The atomic electron affinity of Pt is 2.13 eV. The measured atomic electron affinity of Fe is 0.15 eV. Ir's atomic electron affinity is 1.56 eV. What is the atomic electron affinity of Gd? It is 0.21 eV. The element Eu has an atomic electron affinity of 0.12 eV. The atomic electron affinity of B is 0.28 eV.